{"compound": "Pb2Sn3Se6", "space_group": "C2/m", "method": "r²SCAN+rVV10", "atomic volume [Å^3/atom]": 29.0}
{"compound": "Zn6SSe2Te3", "space_group": "#6", "method": "PBEsol", "atomic volume [Å^3/atom]": 24.5}
{"compound": "PdTeBr2", "space_group": "#2", "method": "r²SCAN+rVV10", "atomic volume [Å^3/atom]": 26.8}
{"compound": "Al3CrSc3Ge2", "space_group": "#189", "method": "r2SCAN", "atomic volume [Å^3/atom]": 17.6}
{"compound": "Al5Cu6Ti", "space_group": "#65", "method": "r2SCAN", "atomic volume [Å^3/atom]": 13.2}
{"compound": "SnMgO2", "space_group": "#107", "method": "rVV10", "atomic volume [Å^3/atom]": 17.6}
{"compound": "Hf2SiGeO8", "space_group": "#119", "method": "PBEsol", "atomic volume [Å^3/atom]": 11.2}
{"compound": "Sn2CaS3", "space_group": "#139", "system": "uniaxial strain ε = +0.5% along [100]", "method": "HSE06", "atomic volume [Å^3/atom]": 24.4}
{"compound": "PbS", "space_group": "P21/m", "system": "at 3 GPa", "method": "r2SCAN", "atomic volume [Å^3/atom]": 27.3, "measured": "PbS (Fm-3m) at ambient pressure: volume 26.06 Å³/atom (250 K, diffraction)"}
{"compound": "CaSr5As4P2", "space_group": "#38", "method": "PBEsol", "atomic volume [Å^3/atom]": 28.3}
{"compound": "C6H6ClNO2", "space_group": "#11", "method": "r²SCAN+rVV10", "atomic volume [Å^3/atom]": 10.5, "measured": "volume 11.04 Å³/atom (293 K, diffraction)"}
{"compound": "SrPd2SiSb", "space_group": "I4mm", "method": "rev-vdW-DF2", "atomic volume [Å^3/atom]": 21.4}
{"compound": "AlTeF", "space_group": "#61", "method": "r²SCAN+rVV10", "atomic volume [Å^3/atom]": 23.9}
{"compound": "Na4RhO4", "space_group": "I4/m", "method": "r2SCAN", "atomic volume [Å^3/atom]": 13.2}
{"compound": "Cr2V2NbTa", "space_group": "#44", "method": "PET-OMat-S (machine-learned potential)", "atomic volume [Å^3/atom]": 14.6}
{"compound": "Sr5CaAg4Zn2", "space_group": "C2/m", "system": "at 8 GPa", "method": "HSE06", "atomic volume [Å^3/atom]": 24.7}
{"compound": "IrSrAs", "space_group": "#194", "method": "rSCAN", "atomic volume [Å^3/atom]": 23.3}
{"compound": "YC8", "space_group": "P6/mmm", "method": "optB86b-vdW", "atomic volume [Å^3/atom]": 10.4}
{"compound": "NiPu", "space_group": "#63", "method": "r2SCAN", "atomic volume [Å^3/atom]": 19.6}
{"compound": "HgCu2O4", "space_group": "#141", "method": "r2SCAN", "atomic volume [Å^3/atom]": 12.4}
{"compound": "α-B", "space_group": "R-3m", "system": "+2.25% uniaxial strain along [11-20]", "method": "PBEsol", "atomic volume [Å^3/atom]": 7.3, "measured": "unstrained B (R-3m): volume 7.32 Å³/atom (diffraction)"}
{"compound": "Np3PdLi4S8", "space_group": "#12", "method": "r2SCAN", "atomic volume [Å^3/atom]": 20.5}
{"compound": "HfBi2CdO6", "space_group": "#146", "method": "PBEsol", "atomic volume [Å^3/atom]": 14.5}
{"compound": "As2S2Se", "space_group": "#166", "system": "under biaxial strain of +0.75% in the (0001) plane", "method": "r²SCAN+D3(BJ)", "atomic volume [Å^3/atom]": 21.3}
{"compound": "kyanite (Al2SiO5)", "method": "PET-OMat-S+D3(BJ) (machine-learned potential)", "atomic volume [Å^3/atom]": 9.3, "measured": "volume 9.13 Å³/atom (diffraction)"}
{"compound": "Bi4Cu2Ba", "space_group": "#65", "method": "rev-vdW-DF2", "atomic volume [Å^3/atom]": 28.1}
{"compound": "TaHfCa2N4", "space_group": "#10", "method": "r2SCAN", "atomic volume [Å^3/atom]": 12.4}
{"compound": "GaInBa2N", "space_group": "#11", "method": "r²SCAN+rVV10", "atomic volume [Å^3/atom]": 29.4}
{"compound": "Ag", "space_group": "Fm-3m", "method": "EAM (force field)", "atomic volume [Å^3/atom]": 17.1, "measured": "volume 17.06 Å³/atom (diffraction)"}
{"compound": "Ca4Ag3RbF12", "space_group": "#204", "method": "r2SCAN", "atomic volume [Å^3/atom]": 15.8}
{"compound": "TiPdIn", "space_group": "P63/mmc", "method": "r2SCAN", "atomic volume [Å^3/atom]": 17.4}
{"compound": "Cr3WV4", "space_group": "#47", "method": "r2SCAN", "atomic volume [Å^3/atom]": 13.2}